With GFN1-xTB (tight binding), we obtain for anatase TiO$_2$ ((110) biaxial strain, ε = +3%) a V/N of 11 Å^3/atom. When unstrained TiO2 (I41/amd) is measured, the volume is 11.37 Å³/atom (298 K, diffraction).
With PET-OMat-S+D3(BJ) (machine-learned potential), we obtain for zinc-blende GaAs ([110]–[001] shear strain: +0.75%) a strain energy of 0.243 meV/atom and a τ$_{shear}$ of 0.416 GPa.
Calculations on Cr2 Sc1 (I4$_1$22) with r2SCAN yield a calculated density of 4.57 g/cm3, an energy relative to competing phases of 136 meV/atom, an atomization energy per atom of 3.53 eV/atom and an electronic DOS g(E$_F$) of 0.83 per eV per atom.
Calculations on Hf1 O4 Ti1 (C2/m) ([010]–[001] shear strain: +6.75%) with PBE yield a strain energy of 8.497 meV/atom and a τ$_{shear}$ of 3.117 GPa.
With r2SCAN, of the electrons alone, we obtain for Be1 C1 N2 (R3m) a real part of the refractive index of 2.026 and a double refraction of 0.350.
With PBE, we obtain for K4IF3 (Pm-3m) a V/N of 30 Å^3/atom.
Calculations on C1 Ca2 Sb1 Sc1 (P4/mmm) with r2SCAN+rVV10 yield a ΔE$_f$ of -0.7 eV/atom.
Calculations on Au (Fm$\bar{3}$m) (under 4 GPa) with r2SCAN yield a V/N of 17 Å^3/atom. As measured, Au (Fm-3m) at ambient pressure has a volume of 16.96 Å³/atom (diffraction).
With r2SCAN, we obtain for C4 Cr1 Sc3 (Immm) a calculated density of 4.26 g/cm3.
Calculations on C1 Cr2 Ru2 (P$\bar{3}$m1) (ISPIN = 1) with r2SCAN yield a V/N of 11 Å^3/atom.
Calculations on Nd1 O3 Rb1 Zn1 (C2/m) with HSE06 (remark: 4f levels left out) yield a computed minimum direct band gap of 4.20 eV.
With PBEsol, we obtain for Hg1 S2 Zn1 (P2) (under uniaxial strain of +1.2% in the [001] direction) a directional harmonic mean hole mass ⟨1/m$_h$*⟩⁻¹ of 0.715 mₑ, a strain energy of 0.596 meV/atom and a uniaxial stress (+ tensile, − compressive) of 0.843 GPa.
With the learned potential PET-MAD, at its own relaxed structure and not DFT's, we obtain for Cu2 F1 (P$\bar{3}$m1) a mean atomic volume of the MLFF-optimized structure of 10.75 Å^3/atom, a MLFF-predicted E$_{form}$ after MLFF relaxation of -0.774 eV/atom and a MLIP energy above competing phases (MLIP-relaxed structures) of 76 meV/atom.
Calculations on Ga3 Sb1 Te2 (P3m1) with r2SCAN+rVV10 with independent particles and HSE06's gap yield an electronic contribution to the relative permittivity at the independent-particle level of 10.72, a difference in optical absorption threshold between polarizations of 1.12 eV, a photovoltaic efficiency limit for an absorber thickness of 30 nm of 4.0 % and an absorption coefficient at 589 nm of 4.36 per μm.
Calculations on Ca4SO3 (Pm-3m) with revPBE+D3(BJ) yield an incompressibility of 87 GPa.
Calculations on Ca2SmRu2 (C2/m) with r2SCAN yield a calculated density of 5.48 g/cm3 and an electronic DOS g(E$_F$) of 0.667 per eV per atom.
Calculations on Ca1 Si2 Y1 (Amm2) with r2SCAN yield a ΔE$_f$ of -0.7 eV/atom.
Calculations on Cu1 Li1 Se3 Sn1 (Cm) with HSE06 yield a ΔE$_f$ of -0.7 eV/atom.
With r2SCAN, we obtain for N1 W1 Zr1 (P3m1) an intrinsic resistivity at 300 K of 24 uOhm cm.
Calculations on H1 Rb1 S1 (P4/nmm) with r2SCAN yield a calculated density of 2.77 g/cm3, an energy relative to competing phases of 25 meV/atom and an atomization energy per atom of 2.89 eV/atom.
With r2SCAN, we obtain for Lu(OH)3 (P63/m) a computed E$_{gap}$ of 4.3 eV.
Calculations on Ba1 F3 Li1 (Pm$\bar{3}$m) (under 8 GPa) with PET-OMat-S (machine-learned potential) yield a κ$_l$,avg (300 K) of 4.436 W/(m·K) and a mean phonon thermal conductivity κ$_{ph}$ at 300 K, excluding phonon-isotope scattering of 4.463 W/(m·K).
With r2SCAN, we obtain for NaN3 (R-3m) (at 6 GPa) a ΔV/V$_0$ of -14.21 %.
Calculations on KBiO2 (C2/c) with HSE06 yield a computed E$_{gap}$ of 2.9 eV.